Crystal & Symmetry & Case & Theory & Volume per atom [Å³/atom] & experiment \\
\hline
Au1 Br4 In1 Rb2 & P2/m & - & r²SCAN & 39.2 & - \\
Ba2 Cu1 Si3 & Fmmm & - & SevenNet-0 (machine-learned potential) & 25.4 & - \\
Ce2 Fe1 K1 O6 & R$\bar{3}$ & - & r²SCAN & 15.4 & - \\
TiRu5Al4 & P4/mmm & at 5 GPa & PET-OMat-S (machine-learned potential) & 13.5 & - \\
In2 Ni9 Tb1 & P4/mbm & - & r²SCAN & 13.4 & - \\
ordered GaP$_{0.75}$As$_{0.25}$ & P3m1 & +0.5% (11$\bar{2}$0) biaxial strain & r²SCAN & 21.0 & - \\
Ba1 Ni1 Si1 & Cmce & - & GGA-PBEsol & 23.4 & - \\
As1 In1 O6 Zn2 & C2/c & - & r²SCAN & 11.3 & - \\
KAg3Cd(CN)6 & P312 & - & r²SCAN & 19.9 & - \\
stannite Cu$_2$HgGeS$_4$ & - & -3% (110) biaxial strain & GGA-PBEsol & 18.8 & unstrained Cu2HgGeS4 (I-42m): volume 19.84 Å³/atom (diffraction) \\
Ca$_5$(PO$_4$)$_3$F (calcium fluoride phosphate) & P6$_3$/m & - & RPBE & 13.5 & volume 12.47 Å³/atom (diffraction) \\
MgTaNiIr & F-43m & - & r²SCAN & 14.8 & - \\